DFT results

We ran r²SCAN on antiperovskite Sc3InB and found that its electronic density of states near the Fermi level (within about 0.2 eV) is 0.788 states/eV per atom, its orientationally averaged unscreened plasma frequency is 2.796 eV and its orientation-averaged ρλ product is 18.58 10⁻¹⁶ Ω m².

We ran GGA-PBEsol on a (100)-oriented film of Pd2 Si2 Th1 (about 10 Å thick, with Mn for the outermost Pd) and found that its electronic density of states near the Fermi level (within about 0.2 eV) is 0.761 states/eV per atom, its spin polarisation of the electronic states near the Fermi level is -10.81 % and its largest atomic spin magnetic moment is 2.731 μB.

We ran GGA-PBE on Al3 N2 P1 [No. 156] and found that its electronic density of states near the Fermi level (within about 0.2 eV) is 0.111 states/eV per atom.

We ran r²SCAN on AuCu3-type YIn3 [Pm-3m] (+1% biaxial strain in the (001) plane) and found that its electronic density of states near the Fermi level (within about 0.2 eV) is 0.421 states/eV per atom, its ⟨vF⟩ is 7.590 10⁵ m/s, its orientationally averaged unscreened plasma frequency is 6.432 eV, its intraband plasma frequency ωp (E ∥ ab) is 6.289 eV, its c-axis unscreened plasma energy is 6.708 eV and its orientation-averaged ρλ product is 11.53 10⁻¹⁶ Ω m².

We ran GGA-PBE on body-centered cubic molybdenum and found that its electronic density of states near the Fermi level (within about 0.2 eV) is 0.622 states/eV per atom, its ⟨vF⟩ is 8.047 10⁵ m/s, its orientationally averaged unscreened plasma frequency is 8.844 eV and its orientation-averaged ρλ product is 5.848 10⁻¹⁶ Ω m². Measurements on it find a plasma energy of 7.2 eV (295 K, Drude fit). Measurements on Mo (Im-3m) find a product of resistivity and mean free path of 6.2 10⁻¹⁶ Ω m² (film, 295 K, by Fuchs' model, Fuchs-Sondheimer fit of resistivity against thickness).

When breithauptite (nickel antimonide) (at 20 GPa) is calculated with LDA, the electronic density of states near the Fermi level (within about 0.2 eV) is 0.402 states/eV per atom and the ⟨vF⟩ is 7.078 10⁵ m/s.

We ran GGA-PBE on a (010) film of Pt2GeSi (about 12 Å thick (on the ordered crystal's own axes), with Pd for the outermost Ge) and found that its electronic density of states near the Fermi level (within about 0.2 eV) is 0.329 states/eV per atom.

When Ru1 Zr1 [No. 221] (on the lattice of TiRu) is calculated with GGA-PBEsol, the electronic density of states near the Fermi level (within about 0.2 eV) is 0.291 states/eV per atom and the ⟨vF⟩ is 8.931 10⁵ m/s.

We ran GGA-PBEsol on Hf2 Pd1 [No. 139] (+1% biaxial strain in the (001) plane) and found that its electronic density of states near the Fermi level (within about 0.2 eV) is 0.573 states/eV per atom, its ⟨vF⟩ is 5.010 10⁵ m/s, its orientationally averaged unscreened plasma frequency is 4.711 eV, its intraband plasma frequency ωp (E ∥ ab) is 4.771 eV, its c-axis unscreened plasma energy is 4.590 eV and its orientation-averaged ρλ product is 12.38 10⁻¹⁶ Ω m².

When Lu1 Ru2 Si2 [No. 139] (on the lattice of LaRu2Si2) is calculated with LDA, the electronic density of states near the Fermi level (within about 0.2 eV) is 0.524 states/eV per atom.

When Al2 Cu1 Ti1 [No. 160] is calculated with GGA-PBEsol, the electronic density of states near the Fermi level (within about 0.2 eV) is 0.589 states/eV per atom and the ⟨vF⟩ is 3.127 10⁵ m/s.

We ran GGA-PBEsol on Al2 As1 In1 N2 [No. 119] and found that its electronic density of states near the Fermi level (within about 0.2 eV) is 0.176 states/eV per atom, its Hill-averaged shear modulus GH is 48.36 GPa, its Hill Young's modulus EH is 128.0 GPa, its stiffness matrix element C11 is 168.9 GPa, its stiffness matrix element C12 is 88.45 GPa and its stiffness matrix element C13 is 101.0 GPa.

When FeB-type TiSi [Pnma] is calculated with LDA, the electronic density of states near the Fermi level (within about 0.2 eV) is 0.301 states/eV per atom.

When Si4 W3 Zr1 [No. 25] is calculated with LDA, the electronic density of states near the Fermi level (within about 0.2 eV) is 0.429 states/eV per atom.

We ran GGA-PBEsol on Mo1 Sb1 [No. 187] and found that its electronic density of states near the Fermi level (within about 0.2 eV) is 0.478 states/eV per atom, its ⟨vF⟩ is 5.295 10⁵ m/s, its orientationally averaged unscreened plasma frequency is 4.441 eV, its intraband plasma frequency ωp (E ∥ ab) is 4.291 eV, its c-axis unscreened plasma energy is 4.726 eV and its orientation-averaged ρλ product is 14.36 10⁻¹⁶ Ω m².

When ZnGeO3 [R3m] (on the lattice of ZnSiO3) is calculated with vdW-DF-C09, the electronic density of states near the Fermi level (within about 0.2 eV) is 0.132 states/eV per atom.